Simulation summary

We ran LDA on Sc2AsTe in P63/mmc (-1% biaxial strain in the (0001) plane) and found that its V/N is 21.2 A^3/atom.
When Ti4Mo3 in Cm (-1% biaxial strain in the (010) plane) is calculated with PET-MAD-S 1.6 (machine-learned potential), the V/N is 16.3 A^3/atom.
We ran PBEsol on GeTa2C2Sn in I-4m2 and found that its V/N is 17.2 A^3/atom.
When BiSbCl in C2/m is calculated with r2SCAN+rVV10, the V/N is 29.9 A^3/atom.
When La3AuO6 in P2/m is calculated with r2SCAN, the V/N is 15.5 A^3/atom.
When Nd2(XeF2)5(AsF6)6 in C2/m is calculated with r2SCAN+rVV10, the V/N is 16.4 A^3/atom.
We ran PBEsol on Mg2In6N in Fm-3m and found that its V/N is 22.9 A^3/atom.
We ran r2SCAN on MgTiRhPt in F-43m and found that its V/N is 15.0 A^3/atom.
We ran r2SCAN on Ti3Mo2C2N3 in R3m (at a pressure of 16 GPa) and found that its V/N is 9.5 A^3/atom.
We ran HSE06+D3 on C10H4N4S4 in P21/c (at 4 GPa) and found that its V/N is 11.0 A^3/atom. Experimentally, C10H4N4S4 (P21/c) at ambient pressure has a volume of 13.06 Å³/atom (291 K, diffraction).
We ran PET-MAD-S 1.6 (machine-learned potential) on CdTe in P42/mnm and found that its V/N is 37.0 A^3/atom. Measurements on CdTe (F-43m) find a volume of 34.01 Å³/atom (diffraction).
When LaAgMgCd4 in P4/mmm is calculated with SOGGA, the V/N is 23.9 A^3/atom.
We ran r2SCAN+rVV10 on C7H9NO3 in P21/c and found that its V/N is 9.0 A^3/atom.
We ran r2SCAN on scandium niobate (ScNbO4) in C2/c and found that its V/N is 11.0 A^3/atom.
When Cs2Pt3USe6 in Fmmm is calculated with r2SCAN+rVV10, the V/N is 28.7 A^3/atom. As measured, it has a volume of 28.44 Å³/atom (100 K, diffraction).
We ran rVV10 on Cs2CdSn3Se8 in P212121 and found that its V/N is 34.1 A^3/atom. As measured, Cs2CdSn3Se8 (P212121) has a volume of 33.44 Å³/atom (293 K, diffraction).
We ran r2SCAN on Li2Ag2Cl5 in Ima2 and found that its V/N is 23.4 A^3/atom.
When kesterite-type copper zinc germanium sulfide is calculated with HSE06, the V/N is 18.9 A^3/atom.
We ran HSE06 on Ni3ZnC in Pm-3m ((001)-plane biaxial strain: +0.8%) and found that its V/N is 10.5 A^3/atom.
We ran r2SCAN+rVV10 on ErOI in P4/ncc and found that its V/N is 24.2 A^3/atom.
We ran r2SCAN+rVV10 on Sb3Br2F16 in C2/c and found that its V/N is 16.0 A^3/atom. As measured, it has a volume of 17.82 Å³/atom (diffraction).
We ran r2SCAN on NbCoB2 in Pnma and found that its V/N is 9.6 A^3/atom. Experimentally, it has a volume of 9.72 Å³/atom (diffraction).
We ran r2SCAN on Ca2Pd6SiP in Pmmn and found that its V/N is 18.7 A^3/atom.
We ran PBEsol on PbZr3 in I4/mmm and found that its V/N is 22.2 A^3/atom.
When Sr5In2P6 in Pbam is calculated with r2SCAN+rVV10, the V/N is 26.2 A^3/atom.
We ran PBEsol on Ba2Al3GaSe8 in Pm and found that its V/N is 28.0 A^3/atom.
When TaRu2Ge in Fm-3m is calculated with optB88-vdW, the V/N is 15.1 A^3/atom.
When Fe2Cr3O12 in P21/c is calculated with r2SCAN+U, the V/N is 14.4 A^3/atom.
When La3ThP4 in Pm-3m is calculated with r2SCAN, the V/N is 27.1 A^3/atom.
We ran r2SCAN on Na2HgSe2 in I4/mmm ((001)-plane biaxial strain: -0.8%) and found that its V/N is 29.0 A^3/atom.
When AgMn(SeO4)2 in P-1 is calculated with r2SCAN, the V/N is 12.8 A^3/atom.
We ran r2SCAN on Nb3V8Mo in P3m1 and found that its V/N is 14.8 A^3/atom.